Simulation summary

Compound & Symmetry & Case & Method & Remark & Result & experiment \\
\hline
trigonal MoAlLaO$_{6}$ & P312 & - & r2SCAN+SOC & - & spin splitting of the valence band 17 meV; valence-band linear Rashba/Dresselhaus spin-splitting coefficient 0.19 eV Å; conduction-band spin splitting 0.00 meV & - \\
monoclinic Nd$_{4}$B$_{4}$O$_{11}$F$_{2}$ & C2/c & - & r2SCAN shifted to the HSE06 gap & - & long-wavelength limit of the optical refractive index n$_{∞}$ 1.84; ε$_{∞}$ 3.38; index of refraction at 589 nm 1.86; Δn(λ → ∞) 0.035; birefringence at 589 nm 0.036; constringence 61 & - \\
triclinic HgSiS$_{2}$F$_{6}$ & P$\bar{1}$ & - & HSEsol & - & calculated direct gap E$_{g}$^dir 2.05 eV; bandgap calculated with spin–orbit coupling (SOC) 1.88 eV; density 4.51 g cm⁻³; energy relative to competing phases 144 meV atom⁻¹ & - \\
cubic RuVTa$_{2}$ & Fm$\bar{3}$m & - & r²SCAN & - & Curie temperature (Tc) 366 K; mean-field estimate of the ordering temperature 438 K; T$_{CW}$ 438 K; width of the magnon spectrum 361 meV & - \\
theta-Al$_{2}$O$_{3}$ & - & Mg incorporated on the Al sublattice neighboring an Al monovacancy & HSE06 & the host may rearrange around Mg_Al–v_Al(+1); Mg_Al–v_Al can rearrange into a lower defect & M$_{tot}$ (q = +1) 1 μB & - \\
triclinic Ta$_{3}$Bi$_{7}$O$_{18}$ & P1 & - & r²SCAN & - & atomic volume 14.7 A^3/atom & volume 14.47 Å³/atom (293 K, diffraction) \\
orthorhombic Ba$_{5}$Si$_{2}$N$_{6}$ & P2$_{1}$2$_{1}$2$_{1}$ & native Si interstitial, equilibrated with the crystal's decomposition phases & r2SCAN with HSE06 band edges & - & defect formation energy ΔH$_{D}$,q (q = +1, E$_{F}$ = E$_{V}$) 2.93 eV; defect formation energy ΔH$_{D}$,q (q = 0, E$_{F}$ = E$_{V}$) 4.71 eV & - \\
orthorhombic CsB$_{3}$O$_{5}$ & P2$_{1}$2$_{1}$2$_{1}$ & - & AM05 & - & length of lattice vector a 5.967 Å; length of lattice vector b 8.468 Å; c-axis lattice parameter 10.113 Å & a = 6.18, b = 8.48, c = 9.17 Å (diffraction, on the paper's own axes) \\
orthorhombic CuZr$_{3}$O & Cmcm & - & r²SCAN & metallic, and in good metals electrons carry most of the heat & carrier thermal conductivity at 300 K according to the Wiedemann–Franz law 8.0 W/(m·K); Pugh's ductility index (B/G) 2.17; longitudinal sound velocity 5.83 km/s; shear sound velocity 3.11 km/s; Debye sound velocity v$_{D}$ 3.48 km/s; θ$_{Debye}$ 407 K; lower limit of lattice thermal conductivity 1.0 W/(m·K) & - \\
rhombohedral ZnIrCaSr & R3m & - & r2SCAN+rVV10 & - & rigidity modulus 12.5 GPa; Young's modulus 33.0 GPa; Poisson ratio (ν) 0.32; density 5.37 g cm⁻³; bulk modulus (K) 23.9 GPa; universal anisotropy index A^U 3.0 & - \\
monoclinic TcPbNa$_{2}$Cl$_{8}$ & P2/m & - & HSE06 & - & calculated direct gap E$_{g}$^dir 1.89 eV & - \\
Ba2HgAsSb & P-1 & neutral Ba vacancy (3-fold site), 30-atom cell, from the pure elements & r²SCAN & - & formation energy E$_{f}$ 4.83 eV & - \\
tetragonal Ir$_{2}$ErSi$_{2}$ & I4/mmm & - & r²SCAN & metallic, and in good metals electrons carry most of the heat & Pugh's ductility index (B/G) 1.70; longitudinal sound velocity 5.27 km/s; shear sound velocity 3.03 km/s; Debye sound velocity v$_{D}$ 3.36 km/s; θ$_{Debye}$ 396 K; lower limit of lattice thermal conductivity 0.99 W/(m·K) & - \\
triclinic CuCsCl$_{6}$ & P$\bar{1}$ & - & r2SCAN+rVV10 & - & energy separation between the two highest valence bands 0.40 eV & - \\
orthorhombic PuK$_{2}$RbO$_{5}$ & Immm & - & r2SCAN+U & - & hull distance 0.0 meV atom⁻¹; density 4.90 g cm⁻³ & - \\
YPd5Te & P4/mmm & - & HSE06 & - & density of electronic states g(E) within roughly 0.2 eV on either side of the Fermi level 0.222 states/eV per atom & - \\
orthorhombic GaSr$_{2}$Ba & Cmcm & - & r²SCAN & - & magnetic moment per atom 0.24 Bohr magnetons per atom & - \\
Na2LiTlCl6 & R3 & - & r2SCAN+SOC & - & r2SCAN+SOC band gap 3.05 eV & - \\
rhombohedral Au$_{6}$BaGe & R$\bar{3}$m & - & r²SCAN & - & B$_{0}$ 87 GPa & - \\
orthorhombic BeGeAsP & I2$_{1}$2$_{1}$2$_{1}$ & - & r²SCAN & - & one-dimensional √⟨u²⟩ for Be at 0 K 6.6 pm; one-dimensional √⟨u²⟩ for Be at 300 K 8.9 pm; one-dimensional √⟨u²⟩ for P at 0 K 4.7 pm; one-dimensional √⟨u²⟩ for P at 300 K 7.5 pm; one-dimensional √⟨u²⟩ for Ge at 0 K 3.9 pm; one-dimensional √⟨u²⟩ for Ge at 300 K 7.5 pm & - \\
tetragonal Pt$_{5}$Y$_{2}$Si$_{2}$ & P4/mmm & - & PBEsol & doubtful & density of electronic states g(E) within roughly 0.2 eV on either side of the Fermi level 0.371 states/eV per atom & - \\
tetragonal Ni$_{9}$MnV$_{2}$ & P4/mmm & - & r²SCAN & - & rigidity modulus 108 GPa; Young's modulus 279 GPa; Poisson ratio (ν) 0.29; density 8.63 g cm⁻³; bulk modulus (K) 218 GPa; universal anisotropy index A^U 0.66 & - \\
cubic GaAuAgSc & F$\bar{4}$3m & - & r²SCAN & - & absorption cross section per unit volume of a small sphere in water from 400 to 700 nm 21 μm²/μm³; absorption cross section per unit volume of a small sphere in water from 700 to 1350 nm 3.3 μm²/μm³ & - \\
monoclinic ordered Ta$_{0.5}$Nb$_{2.5}$Se$_{4}$ & Pm & - & r²SCAN & - & atomic volume 22.0 A^3/atom & - \\
cubic Hg$_{4}$Ni & Im$\bar{3}$m & - & r²SCAN & - & per-atom electron population of the occupied Ni(3d) states 9.0; band center ε_3d − E$_{F}$ of occupied Ni states -1.50 eV; per-atom electron population of the occupied Hg(5d) states 10; band center ε_5d − E$_{F}$ of occupied Hg states -7.33 eV & - \\
tetragonal NiFeCr & I4mm & - & r²SCAN & - & heat of formation 0.14 eV/atom & - \\
trigonal Al$_{4}$Be$_{6}$Si$_{8}$C$_{11}$N$_{4}$ & P3m1 & - & DD-r2SCANH & - & offset of the lowest direct gap above the band gap computed with DD-r²SCANH 1.54 eV & - \\
C-type Y$_{2}$O$_{3}$ & - & F incorporated on the O sublattice neighboring Si incorporated on the Y sublattice & HSE06 & - & (2-/1-) defect level above the top of the valence band 5.32 eV; (2-/1-) defect level below the bottom of the conduction band 0.34 eV & - \\
I4/mmm Nd$_{2}$O$_{2}$Te(103)/P$\bar{4}$m2 AlInAs$_{2}$(100) [zincblende (110)] & - & - & r2SCAN+rVV10 & - & separation work 0.94 J/m²; minimum interfacial distance 1.82 Å; interface dipole potential -1.73 eV & - \\
triclinic C$_{3}$H$_{10}$ClN$_{3}$S & P$\bar{1}$ & - & r2SCAN+rVV10 & - & average Bader charge of C 0.36 e; average Bader charge of H 0.33 e; average Bader charge of N -1.24 e; average Bader charge of S 0.12 e; average Bader charge of Cl -0.77 e & - \\
U2O4BrCl & - & sheet & PBEsol & - & VBM depth below vacuum 5.63 eV & - \\
monoclinic In$_{2}$MnSe$_{2}$S$_{2}$ & C2 & - & r2SCAN+rVV10 & - & single-crystal elastic constant C44 25.0 GPa; single-crystal elastic constant C55 8.4 GPa; single-crystal elastic constant C66 24.3 GPa; single-crystal elastic constant C15 -0.9 GPa; single-crystal elastic constant C25 -0.3 GPa; single-crystal elastic constant C35 0.6 GPa & - \\